{"formula": "Zr2AuGa3", "sg": "Cm", "xc": "r2SCAN meta-GGA", "unscreened plasma energy of free electrons [eV]": 3.16, "least unscreened plasma energy over polarisations [eV]": 2.88, "lowest plasmon [eV]": 15.07, "sunlight absorbed by an opaque piece [%]": 46, "daylight through a 10 nm film [%]": 22, "width of hyperbolic range [eV]": 0.00}
{"formula": "Sc2Si2O7 (110) on top of MoO3 (100)", "xc": "r²SCAN+rVV10 with HSE06 band edges", "valence offset (film less substrate) [eV]": 1.34, "conduction offset (film less substrate) [eV]": 4.52}
{"formula": "A15 V3Si", "sg": "Pm-3n", "case": "V migration by the interstitial mechanism, path: the easiest", "xc": "r²SCAN on a learned potential's paths", "migration barrier [eV]": 0.05}
{"formula": "(116) Bi3O2S3 surface", "sg": "I4/mmm", "case": "top layer Bi2S, then Bi, from the bulk band edges", "xc": "r²SCAN+rVV10", "surface electron affinity [eV]": 4.03}
{"formula": "BaRhIrSn2", "sg": "I-4m2", "case": "(100) surface, 6.7 Å film", "xc": "r2SCAN meta-GGA", "surface energy [J/m2]": 1.07}
{"formula": "Ir2Al9", "sg": "P21/c", "xc": "r2SCAN meta-GGA", "mean interband ε2 from 800 to 2500 nm": 34}
{"formula": "MgSnSbAs", "sg": "Cc", "xc": "SCAN", "remark": "doubtful: it includes the strain energy of another functional's geometry", "formation energy [eV/atom]": -0.25}
{"formula": "Ti4In2C", "sg": "Pnnm", "xc": "r2SCAN meta-GGA", "magnetic moment [μB/atom]": 0.00}
{"formula": "NaBS2O8", "sg": "P2/c", "case": "substitutional fluorine on the oxygen site (FO), on the 4g position, fractional coordinates 0.16, 0.15, 0.99", "xc": "r²SCAN with HSE06 band edges", "zero phonon line (electron capture at charge 0) [eV]": 3.57, "relaxation energy (electron capture at charge 0) [eV]": 2.02, "mean phonon energy (electron capture at charge 0) [meV]": 83, "lower bound on the Huang Rhys factor (electron capture at charge 0)": 24.4, "classical barrier to nonradiative capture (electron capture at charge 0) [eV]": 0.30, "emission peak if radiative (electron capture at charge 0) [eV]": 1.55}
{"formula": "Zr(PO4)F", "sg": "C2/c", "case": "interstitial zirconium (Zr_i)", "xc": "r²SCAN with HSE06 band edges", "remark": "further charges may be stable", "transition level above valence band (+4/+3) [eV]": 3.10, "transition level below conduction band (+4/+3) [eV]": 3.04, "transition level above valence band (+3/+2) [eV]": 3.46, "transition level below conduction band (+3/+2) [eV]": 2.67, "transition level above valence band (+2/+1) [eV]": 4.72, "transition level below conduction band (+2/+1) [eV]": 1.41}
{"formula": "Yb2Zn3Ge3", "sg": "C2/m", "case": "(100) surface, ending in YbZn over Zn", "xc": "r2SCAN meta-GGA", "tensile surface stress averaged over directions [N/m]": 1.0}
{"formula": "MnPdZnGa", "sg": "F-43m", "xc": "r2SCAN meta-GGA", "plasma frequency [eV]": 6.64, "rms Fermi velocity [×10⁵ m/s]": 8.41, "resistivity times mean free path [×10⁻¹⁶ Ω m²]": 10.5, "spin polarisation of current [%]": 64}
{"formula": "Sr2CeNpN4", "sg": "P2/m", "xc": "r2SCAN meta-GGA", "volume [Å³/atom]": 16.9}
{"formula": "Pd3Zn5", "sg": "P4/mmm", "xc": "r2SCAN meta-GGA", "formation energy [eV/atom]": -0.44}
{"formula": "CuZn(110) on Al2O3(11−20) (corundum structure)", "xc": "r²SCAN+rVV10", "remark": "this method failed a lab check: a work of adhesion's change between two substrates", "work of separation [J/m²]": 1.00, "work of adhesion (at most twice the metal's surface energy) [J/m²]": 1.00, "contact angle [degrees]": 112}
{"formula": "Y2Sc2Ge2O", "sg": "I4/mmm", "xc": "r2SCAN meta-GGA", "electrons per atom (filled shells, Ge 4p)": 3.4, "band centre from the Fermi level (filled shells, Ge 4p) [eV]": -2.49, "electrons per atom (filled shells, O 2p)": 4.9, "band centre from the Fermi level (filled shells, O 2p) [eV]": -6.75}
{"formula": "Ba2Au4Sn3Bi", "sg": "P-4m2", "xc": "r2SCAN meta-GGA", "interband ε2 (0.5 eV)": 75, "interband ε2 (0.75 eV)": 43, "interband ε2 (1 eV)": 27, "interband ε2 (1.25 eV)": 18, "interband ε2 (1.5 eV)": 17, "interband ε2 (2 eV)": 13}
{"formula": "Na2ThGeSe4", "sg": "P2/m", "xc": "r²SCAN+rVV10", "distance to the next valence band [eV]": 0.79}
{"formula": "beta-GeSe2", "sg": "P21/c", "case": "fluorine interstitial defect (F_i)", "xc": "the study of a defect in DD-RSH-CAM (with r²SCAN+rVV10's lattice and size correction)", "defect's donor level by DD-RSH-CAM, below the conduction-band bottom [eV]": 1.71, "defect's acceptor level by DD-RSH-CAM, above the valence-band top [eV]": 1.54, "defect's deepest level by DD-RSH-CAM, from the nearer band edge [eV]": 1.54}
{"formula": "magnesite (MgCO3)", "sg": "R-3c", "lab value": "volume 9.31 Å³/atom (diffraction)", "xc": "r2SCAN meta-GGA", "volume [Å³/atom]": 9.3}
{"formula": "C12H8INO2", "sg": "Fdd2", "xc": "r²SCAN+rVV10", "electron density of states mass [m_e]": 6.5, "effective density of conduction states at 300 K [per cm³]": 4.2e+20, "distance to the next conduction band [eV]": 0.00, "hole mass [m_e]": 1.3, "hole density of states mass [m_e]": 4.1, "effective density of valence states at 300 K [per cm³]": 2.1e+20}
{"formula": "HfRu (110) contact to BaO2 (001)", "xc": "r²SCAN+rVV10 with HSE06 band edges", "remark": "this method failed a lab check: a barrier's change between two metals on one substrate", "electron barrier [eV]": 3.16, "hole barrier [eV]": 0.70}
{"formula": "HgZn4Se2Te3", "sg": "R3m", "case": "-1.2% uniaxial strain along [11-20]", "xc": "Hartree-Fock", "computed band gap [eV]": 6.09}
{"formula": "TiGeSb", "sg": "P4/nmm", "xc": "r²SCAN+rVV10", "shear modulus [GPa]": 89, "Young's modulus [GPa]": 211}
{"formula": "α-Al2O3", "lab value": "band gap 9.0 eV (α (corundum), approximate value)", "xc": "HSE06 hybrid DFT", "computed least direct gap [eV]": 8.14}
{"formula": "La2Ni2Ag", "sg": "P4/mbm", "xc": "r2SCAN meta-GGA", "field gradient Vzz (La) [×10²¹ V/m²]": -2.59, "field gradient's asymmetry (La)": 0.28, "quadrupole coupling size (La) [MHz]": 12.9, "highest NQR line (La) [MHz]": 2.74, "field gradient Vzz (Ni) [×10²¹ V/m²]": 4.71, "field gradient's asymmetry (Ni)": 0.18}
{"formula": "Ba2PSbO6", "sg": "Fm-3m", "xc": "SevenNet-l3i5+D3(BJ) (machine-learned potential)", "lowest optical phonon at the zone centre (negative if imaginary) [cm⁻¹]": -220.2}
{"formula": "SiSe2", "sg": "Pa-3", "lab value": "SiSe2 (Ibam): density 3.65 g/cm³", "xc": "r²SCAN+D3(BJ)", "density [g/cm³]": 5.388, "mean distance to the nearest neighbour [Å]": 2.504, "shortest distance from Si to another atom [Å]": 2.504}
{"formula": "Ba4Ru3O10", "sg": "Cmce", "xc": "HSEsol", "formation energy [eV/atom]": -2.08}
{"formula": "Zr4GaSi", "sg": "P4/mcc", "xc": "r2SCAN meta-GGA", "interband ε2 (3 eV)": 13, "interband ε2 (5 eV)": 8.9}
{"formula": "Si0.84B0.16O0.364N1.037 glass", "xc": "r²SCAN with HSE06's shift", "remark": "a learned potential made the glass", "computed Tauc gap [eV]": 4.373, "refractive index at 633 nm": 1.907}
{"formula": "(001) Sc2NiSi2 surface", "sg": "C2/m", "case": "top layer Sc, then Si", "xc": "r2SCAN meta-GGA", "tensile surface stress averaged over directions [N/m]": 2.1}